tetragonal calcium nickel palladium arsenide Ca₂NiPd₃As₄ (P-4m2) was studied in DFT-r2SCAN, where its calculated E_gap equals 0.00 eV.
monoclinic ZnSi₃ON₄ (Cc) was studied in DFT-HSE06, where its calculated E_gap equals 5.00 eV.
rhombohedral MgCdSSe (R3m) (-0.75% [0001] uniaxial strain) was studied in DFT-HSE06, where its calculated E_gap equals 2.22 eV.
monoclinic Zn₂NiSbO₆ (P2₁/m) was studied in DFT-HSE06, where its calculated E_gap equals 1.28 eV.
triclinic BaAg(SeO₄)₂ (P-1) was studied in DFT-HSE06, where its calculated E_gap equals 2.27 eV.
monoclinic barium lead zirconium oxide Ba₂PbZr₃O₉ (C2) was studied in r2SCANh, where its calculated E_gap equals 4.69 eV.
C13H12N2O2 (P-1) was studied in r2SCAN+D3(BJ), where its calculated E_gap equals 2.51 eV.
Within DFT-HSE06, orthorhombic BaCaMgAsP (Cmc2₁) is found to have a calculated E_gap of 1.31 eV.
triclinic SnGe₇Si₄ (P1) (ε_biax = +1.6% in the (001) plane, all other strains zero) was studied in HISS+SOC, where its calculated E_gap equals 0.89 eV.
tetragonal strontium copper germanide SrCu₆Ge₂ (P4/mmm) was studied in DFT-HSE06, where its calculated E_gap equals 0.00 eV.
Within DFT-r2SCAN, monoclinic Sc₆CN₂S₃ (C2/m) is found to have a calculated E_gap of 0.00 eV.
Within DFT-HSE06, rhombohedral gallium aluminum nitride GaAl₃N₄ (R-3m) is found to have a calculated E_gap of 4.56 eV. Experimentally, Al0.75Ga0.25N (alloy, wurtzite, P63mc) has a band gap of 5.25 eV (film, 300 K, deep-UV photoluminescence).
Within rMS-RPBEl, monoclinic In₄Ga₂Sb₅P (C2) is found to have a calculated E_gap of 0.00 eV.
orthorhombic intermetallic V₄W₃Rh (Pmmm) was studied in DFT-r2SCAN, where its calculated E_gap equals 0.00 eV.
monoclinic LuHO₂ (P2₁/m) (with the lattice vectors of DyHO₂) was studied in DFT-HSE06, where its calculated E_gap equals 5.38 eV.
KScTi2O6 (R-3) was studied in PBE0, where its calculated E_gap equals 6.02 eV.
Within DFT-HSE06, monoclinic barium cerium tantalum oxide Ba₂CeTaO₆ (C2/m) is found to have a calculated E_gap of 2.53 eV.
CsKZrF6 (P312) was studied in DFT (LDA), where its calculated E_gap equals 6.66 eV.
Within DFT-HSE06, C9H14O3 (P-1) is found to have a calculated E_gap of 4.50 eV.
Within PBEsol+DMFT, trigonal TiSeO (P3₁) (with the lattice vectors of GeSeO) is found to have a calculated E_gap of 1.57 eV.
orthorhombic LiPdGeO₄ (Imma) was studied in DFT-HSE06, where its calculated E_gap equals 1.97 eV.
Within r2SCAN+rVV10, rhombohedral copper indium telluride (R3m) is found to have a calculated E_gap of 0.00 eV. When CuInTe2 (I-42d) is measured, the band gap is 0.95 eV.
Within DFT-HSE06, CsKCl6 (P2/m) is found to have a calculated E_gap of 3.64 eV.
orthorhombic K₂SbO₂(PO₄) (Pnma) was studied in DD-r2SCANH with spin-orbit coupling, where its calculated E_gap equals 7.03 eV.
triclinic vanadium(IV) carbonate (P-1) was studied in DFT-HSE06, where its calculated E_gap equals 2.67 eV.
Within HISS, tetragonal lead orthosilicate (I4/mmm) is found to have a calculated E_gap of 2.56 eV.
tetragonal Sr₂FeSbO₆ (I4/m) was studied in r2SCAN+U, where its calculated E_gap equals 2.49 eV.
Sr6N2BiAs (Fm-3m) was studied in DFT-HSE06, where its calculated E_gap equals 1.09 eV.
Within DFT-HSE06, monoclinic Eu₂FeSbO₆ (C2/m) is found to have a calculated E_gap of 0.00 eV.
Within DFT-r2SCAN, Na2ZnGeO4 (Pc) is found to have a calculated E_gap of 3.31 eV.
Sr2Pd3Bi3 (Immm) was studied in r2SCAN+rVV10, where its calculated E_gap equals 0.00 eV.
Within DFT-HSE06, rhombohedral intermetallic Gd₂NiRu₃ (R-3m) is found to have a calculated E_gap of 0.00 eV.